r2SCAN meta-GGA gives a (11-24)-oriented surface of NiAs-type barium monoxide (space group P6_3/mmc, No. 194) a γ_surf of 0.53 J/m².
r2SCAN meta-GGA gives Sr2PdIn2Sn4 (space group I4/mmm) an absorptive part of the interband relative permittivity at 0.5 eV of 98, an absorptive part of the interband relative permittivity at 0.75 eV of 41, an absorptive part of the interband relative permittivity at 1 eV of 24, an absorptive part of the interband relative permittivity at 1.25 eV of 26, an absorptive part of the interband relative permittivity at 1.5 eV of 28 and an absorptive part of the interband relative permittivity at 2 eV of 23.
r2SCAN+rVV10 with HSE06 band edges gives C2/m Ni3Sn4(100)/Pmc2_1 AlGaN2(010) [wurtzite (10-10)] (remark: this method failed a lab check: a barrier's change between two metals on one substrate) an electron Schottky barrier of 2.23 eV and a hole Schottky barrier of 2.16 eV.
rev-vdW-DF2 predicts that AuSCl (space group P-1, No. 2) has a heat of formation of -0.23 eV/atom.
HSE06+D3 gives ordered GaSe0.5S0.5 (space group P3m1, No. 156) (remark: without LO-TO splitting) a maximum zone-center phonon frequency (no LO-TO splitting) of 344 1/cm. Experiment gives GaSe0.5S0.5 (alloy, layered hexagonal, P63/mmc) a highest zone-centre phonon of 340 cm⁻¹ (Raman spectroscopy).
r2SCAN meta-GGA predicts that PtNi2Mn (space group P4/mmm, No. 123) has an unscreened Drude plasma energy of 5.84 eV, a smallest principal Drude plasma energy ħω_p of 5.72 eV, a solar absorptance at zero transmittance of 38 %, a visible light transmission (VLT) through a 10 nm film of 14 %, a width of the energy range where the principal components of Re ε differ in sign of 0.00 eV and a mean interband ε″ (800–2500 nm) of 29.
r2SCAN meta-GGA predicts that the neutral chlorine vacancy in DySeO3Cl (space group Pnma, No. 62) (Cl-rich growth conditions) has an energy of formation with atoms fixed at their unrelaxed positions of 4.89 eV and a change in total magnetization ΔM (4f moments not counted) of 1 μB.
r2SCAN+rVV10 shifted to the HSE06 gap predicts that Rb2Li2USe4 (space group C2/m) has a n∞ of 2.10, a high-frequency relative permittivity of 4.40, a refractive index n (λ = 589 nm) of 2.18, a long-wavelength refractive-index anisotropy of 0.103, an optical anisotropy Δn (589 nm) of 0.134 and a threshold energy for direct absorption of 1 per micrometer of 2.81 eV.